Computed values

HSE06 hybrid DFT predicts that Cd1 Hg2 S2 Se1(110) surface [Cmc21] (outermost layer HgCdSeS, subsurface Hg2S2, from the bulk band edges) has a surface ionization potential (IP) of 6.08 eV.
r2SCAN+rVV10 gives Ge2 Sb2 Se1 Te4(010) surface [Cm] (11.8 Å film) a surface ionization potential (IP) of 4.82 eV.
r2SCAN+rVV10 predicts that the (001) surface of GdBiBr6 [C2] has a surface ionization potential (IP) of 7.45 eV.
r2SCAN+rVV10 gives C6H3Li2N3O7(10-1) surface [P21] (outermost layer H (out of LiH), subsurface H (out of NH), CO (out of LiCO2N), CH, half a plane of O, LiON (out of LiCO2N), C, O, N (out of NH), CON, Li (out of LiH) and O, from the bulk band edges) a surface ionization potential (IP) of 6.60 eV.
WC gives the (100) surface of PbTi2O5 [Pmmn] (9.3 Å film) a surface ionization potential (IP) of 5.34 eV.
HSE06 hybrid DFT gives the (100) facet of calcium tin oxide (CaSnO3) [Pnma] (outermost layer 2 O, subsurface Ca, from the bulk band edges) a surface ionization potential (IP) of 8.01 eV. In the lab, CaSnO3 (Pnma) shows a surface ionisation energy of 8.207 eV (film, 17 nm, in situ UPS).
DFT (PBEsol) predicts that orthorhombic perovskite NdScO3(100) surface (5.7 Å film) (remark: doubtful: the run may have ended in a false, metastable or unconverged electronic or spin state) has a surface ionization potential (IP) of 3.77 eV.
r2SCAN+rVV10 predicts that the (010) facet of potassium silver tantalum sulfide (K2AgTaS4) [Fddd] (outermost layer 2 S, subsurface K2AgTa, from the bulk band edges) has a surface ionization potential (IP) of 5.82 eV.